Calculations on the (101) Cr3PtN surface [P-4m2, No. 115] (outermost layer 2 Cr, subsurface CrPtN and, on the other side, outermost layer CrPtN, subsurface 2 Cr) with r2SCAN yield a mean surface energy of 2.30 J/m² and a mean tensile surface stress averaged over directions of 1.7 N/m. With HSE06, we obtain for RbYCuBr6 [P1, No. 1] a sizes of the largest moments within atomic spheres (Cu) of 0.58 μB. Calculations on Zr3IrCoNiAl3 [P-62c, No. 190] with vdW-DF-C09 (remark: doubtful: it includes the strain energy of another functional's geometry) yield a formation energy of -0.73 eV/atom. Calculations on Na3Zr4Se7 [R3, No. 146] with r2SCAN yield a net magnetic moment of 0.00 μB/atom. With PBEsol, we obtain for YAu [Cmcm, No. 63] a volume of 23.1 Å³/atom. Measurements on YAu (Pm-3m) find a volume of 22.54 Å³/atom (diffraction). Calculations on BaAuInO4 [P4/nmm, No. 129] with r2SCAN yield a formation energy of -1.40 eV/atom. With r2SCAN, we obtain for Sr3Pd2Ga3 [Cmcm, No. 63] a states at the Fermi level per eV per atom of its element (Sr 4d) of 0.34, a states at the Fermi level per eV per atom of its element (Pd 4d) of 0.17, a states at the Fermi level per eV per atom of its element (Ga 4s) of 0.037 and a states at the Fermi level per eV per atom of its element (Ga 4p) of 0.65. With r2SCAN+rVV10 with HSE06 band edges, we obtain for the ScAl3 (110)/InGaAs2 (112) [zincblende (110)] contact (remark: this method failed a lab check: a barrier's change between two metals on one substrate) an electron barrier of 0.23 eV and a hole barrier of 0.33 eV. With r2SCAN, we obtain for NaSrIrH6 [F-43m] a mean electron effective mass of 0.54 m_e. With HSE06, we obtain for the (110) Pd4Cu5 surface [I4/mmm, No. 139] (11.3 Å thick) a work function of 4.64 eV. With r2SCAN, we obtain for LaScRuO6 [P312, No. 149] a Curie temperature of 246 K, a mean field temperature of 316 K, a Curie Weiss temperature of 316 K and a magnon bandwidth of 129 meV. With r2SCAN, we obtain for Hf15VO32 [Cm, No. 8] (remark: the magnetic order is undecided) a largest atomic moment of 0.80 μB, a magnetisation of 0.02 T and a lead of parallel spins over the best other order of 0.0 meV per magnetic atom. Calculations on LiRa4Sb3O12 [Im-3m] with r2SCAN shifted to the HSE06 gap yield an onset of direct absorption at 10 per μm of 4.59 eV, a direct absorption at 589 nm of 0.00 per μm and an efficiency of an ideal solar cell 0.5 μm thick by direct absorption of 1.2 %. With PET-OMAD-S (machine-learned potential), we obtain for Sr2Y2AgAuSe6 [Amm2, No. 38] a transverse speed of sound in a polycrystal of 1.575 km/s and an elastic Debye temperature of 181.5 K. Calculations on n-type conduction in RbAlO2 [Fd-3m, No. 227] with HSE06 + SOC yield a highest power factor over relaxation time (300 K) of 2.6 ×10¹⁰ W/(m K² s), a highest power factor over relaxation time (600 K) of 7.3 ×10¹⁰ W/(m K² s) and a highest power factor over relaxation time (900 K) of 13 ×10¹⁰ W/(m K² s). With r2SCAN, we obtain for ordered Mg2.5Zn0.5In [I4/mmm, No. 139] a mean Bader basin volume (Mg) of 11.1 Å³, a mean Bader basin volume (Zn) of 44.7 Å³ and a mean Bader basin volume (In) of 35.3 Å³.